Calculations on MgTi2O4 (R3m) (pH: 7) with a Pourbaix diagram (r2SCAN, with tabulated energies of ions and oxides) yield a ΔG$_{pbx}$ (pH 7, 1.23 V) of 0.64 eV per atom, a fraction of non-O, non-H atoms dissolved or released as gas at pH 7 and 1.23 V of 33 % and a volume of O-bearing solid corrosion products normalized to the volume of material consumed (pH 7, 1.23 V) of 0.8. With a Pourbaix diagram (r2SCAN, with tabulated energies of ions and oxides), we obtain for Ru$_2$Al$_3$ (I4/mmm, #139) (pH: 7) a ΔG$_{pbx}$ (pH 7, 1.23 V) of 5.25 eV per atom, a fraction of non-O, non-H atoms dissolved or released as gas at pH 7 and 1.23 V of 0.00 % and a volume of O-bearing solid corrosion products normalized to the volume of material consumed (pH 7, 1.23 V) of 3.0.